Computed values

Calculations on KLaZr2O6 (Imm2) with MACE-MPA-0+D3(BJ) (machine-learned potential) yield an atomic volume of 14.1 Å^3/atom. As measured, CrCoGe (P63/mmc) has a volume of 12.43 Å³/atom (300 K, diffraction). With HSE06 hybrid DFT, we obtain for CrCoGe (P63/mmc, #194) an atomic volume of 13.1 Å^3/atom. Calculations on CaGeO2S (P4mm, #99) with MACE-MPA-0 (machine-learned potential) yield an atomic volume of 15.3 Å^3/atom. Calculations on KAcFeH6 (P3m1, #156) with DFT (PBEsol) yield an atomic volume of 11.0 Å^3/atom. Calculations on Cu3In2Bi (Amm2) with PET-OMAD-S (machine-learned potential) yield an atomic volume of 18.9 Å^3/atom. Calculations on Ba2Cu4Te4O11Cl4 (P-1, #2) with r2SCAN+U yield an atomic volume of 17.9 Å^3/atom. Calculations on RbGaSbH (P3m1, #156) with SevenNet-l3i5+D3(BJ) (machine-learned potential) yield an atomic volume of 25.9 Å^3/atom. Measurements on CuInSe2 (I-42d) find a volume of 24.24 Å³/atom (diffraction). With PET-OMAD-S (machine-learned potential), we obtain for CuInSe2 (R3m, #160) an atomic volume of 23.9 Å^3/atom. Experimentally, NbIr (P4/mmm) has a volume of 15.67 Å³/atom (diffraction). Calculations on NbIr (P2/m, #10) with DFT-LDA yield an atomic volume of 15.4 Å^3/atom. With GFN1-xTB (tight binding), we obtain for ordered Si2.5Ge1.5C (R3m, #160) (at a pressure of 4 GPa) an atomic volume of 17.3 Å^3/atom. With HSE06 hybrid DFT, we obtain for MgCoAu2B (P4/mmm, #123) an atomic volume of 15.0 Å^3/atom. Calculations on In2Al4N5P (P3m1, #156) with vdW-DF3-opt2 yield an atomic volume of 13.7 Å^3/atom. Calculations on MgAuScSiS4 (P3m1, #156) with r2SCAN+rVV10 yield an atomic volume of 20.4 Å^3/atom. With r2SCAN meta-GGA, we obtain for IrPS (P213, #198) an atomic volume of 15.2 Å^3/atom. Calculations on Pd5Ge2 (C2/c, #15) with r2SCAN meta-GGA yield an atomic volume of 15.4 Å^3/atom. Calculations on YbZrSb (P4/nmm, #129) with r2SCAN meta-GGA yield an atomic volume of 26.0 Å^3/atom. Calculations on ordered Mg0.8Zn0.2Se (Cmc21, #36) with r2SCAN+rVV10 yield an atomic volume of 25.3 Å^3/atom. When MgB4 (Pnma) is measured, the volume is 9.04 Å³/atom (diffraction). With HSE06+D3, we obtain for MgB4 (Pnma) an atomic volume of 8.6 Å^3/atom. Calculations on CoSi (Immm) with HSE06 hybrid DFT yield an atomic volume of 11.1 Å^3/atom. Calculations on InCrFBrCl (Pmm2, #25) (AFM stacking of FM (001) layers) with DFT (PBEsol) yield an atomic volume of 21.3 Å^3/atom. With r2SCAN meta-GGA, we obtain for Mg14NbCu (P-6m2, #187) an atomic volume of 20.9 Å^3/atom. Experiment gives unstrained Au3Cu (Pm-3m) a volume of 17.07 Å³/atom (diffraction). With EAM (force field), we obtain for Au3Cu (Pm-3m, #221) (+1% (111) biaxial strain) an atomic volume of 15.4 Å^3/atom. With DFT (PBEsol), we obtain for Ni4AuIn (C2/m, #12) (at a pressure of 7.5 GPa) an atomic volume of 12.4 Å^3/atom. Calculations on Lu6TaO12 (R-3, #148) with PET-OMat-S (machine-learned potential) yield an atomic volume of 12.8 Å^3/atom. Calculations on PrPm2N3 (P-3m1) with r2SCAN meta-GGA yield an atomic volume of 17.0 Å^3/atom. Calculations on Yb7Ni4Sn13 (P4/m, #83) with r2SCAN meta-GGA yield an atomic volume of 23.3 Å^3/atom. With r2SCAN meta-GGA, we obtain for Pt9In2Al (P4/mmm, #123) an atomic volume of 15.7 Å^3/atom. With HSE06 hybrid DFT, we obtain for BiRhS (P213, #198) an atomic volume of 19.3 Å^3/atom. Calculations on ordered Mg0.5Hg0.5Te (P-4m2, #115) with WC yield an atomic volume of 33.9 Å^3/atom. Calculations on Bi2Te2Se (P21/m, #11) with r2SCAN+rVV10 yield an atomic volume of 33.0 Å^3/atom. With PET-OMat-S (machine-learned potential), we obtain for RuPd (P-3m1, #164) an atomic volume of 14.5 Å^3/atom. Calculations on HfCrMn (Pm, #6) with r2SCAN meta-GGA yield an atomic volume of 15.9 Å^3/atom.